First-principles data

## V$_4$Si$_2$C (space group No. 55)
r2SCAN meta-GGA results
B$_0$: 207 GPa

## In$_4$Pt$_4$La$_3$ (space group No. 71)
r2SCAN meta-GGA results
B$_0$: 99 GPa

## MnIr5Al4 (space group P4/mmm)
r2SCAN meta-GGA results
B$_0$: 243 GPa

## V$_2$TiO$_6$ (space group No. 136)
r²SCAN+U results
B$_0$: 254 GPa

## In$_3$PdBa$_2$ (space group No. 8)
r2SCAN meta-GGA results
B$_0$: 35 GPa

## Rh$_3$SiB (space group No. 11)
r2SCAN meta-GGA results
B$_0$: 238 GPa

## Ba$_2$PdAs$_2$O$_8$ (space group No. 12)
r2SCAN meta-GGA results
B$_0$: 58 GPa

## GaAuLa (space group No. 187)
r2SCAN meta-GGA results
B$_0$: 79 GPa

## RuLa$_2$Ge (space group No. 38)
GGA-PBEsol results
B$_0$: 69 GPa

## SrSb$_2$O$_6$ (strontium metaantimonate) (space group No. 193)
r2SCAN meta-GGA results
B$_0$: 102 GPa

## CsVO$_5$Se (space group No. 4)
r2SCAN meta-GGA results
B$_0$: 28 GPa

## Y$_4$SiS$_3$ (space group No. 221)
r2SCAN meta-GGA results
B$_0$: 89 GPa

## ZnLiCsO$_2$ (space group No. 156)
GGA-PBEsol results
B$_0$: 70 GPa

## Ga$_2$Ir$_2$MgCa (space group No. 164)
r2SCAN meta-GGA results
B$_0$: 90 GPa

## ZnAuSr$_2$N (space group No. 11)
r2SCAN meta-GGA results
B$_0$: 50 GPa

## Co$_4$Fe$_3$Ti (space group No. 123)
r2SCAN meta-GGA results
B$_0$: 189 GPa

## ScOs2 (space group P63/mmc)
r2SCAN meta-GGA results
B$_0$: 252 GPa

## Mo$_3$ThRb$_2$O$_{12}$ (space group No. 15)
r2SCAN meta-GGA results
B$_0$: 34 GPa

## SrAg4Ga (space group Cmmm)
r2SCAN meta-GGA results
B$_0$: 70 GPa

## V$_2$SiO$_4$ (space group No. 62)
r²SCAN+U results
B$_0$: 143 GPa

## V$_3$ScO$_9$ (space group No. 15)
r2SCAN meta-GGA results
B$_0$: 34 GPa

## NiCO$_3$ (nickel carbonate) (space group No. 167)
r²SCAN+U results
B$_0$: 146 GPa
experiment: bulk modulus = 131 GPa (calcite structure, powder, 300 K, high-pressure energy-dispersive XRD)

## GaInTe (space group No. 74)
r2SCAN meta-GGA results
B$_0$: 29 GPa

## Cs2NaSbBr6 (space group Fm-3m)
GGA-PBEsol results
B$_0$: 17 GPa

## La$_2$Ge$_2$Se (space group No. 166)
r²SCAN+D4 results
B$_0$: 69 GPa

## tetragonal Co₄SmB₄ (space group P4₂/n, #86)
r2SCAN meta-GGA results
B$_0$: 207 GPa

## AuPd$_2$SrGe (space group No. 129)
r2SCAN meta-GGA results
B$_0$: 95 GPa

## Ti$_2$HfScN$_4$ (space group No. 10)
SevenNet-l3i5 (machine-learned potential) results
B$_0$: 258 GPa

## SrPtO3 (space group Cmcm)
r2SCAN meta-GGA results
B$_0$: 163 GPa

## ZrTiV4 (space group I-4m2)
r2SCAN meta-GGA results
B$_0$: 113 GPa

## ZnNi$_9$Sb$_2$ (space group No. 123)
r2SCAN meta-GGA results
B$_0$: 188 GPa

## CuSc$_3$N (space group No. 74)
r2SCAN meta-GGA results
B$_0$: 117 GPa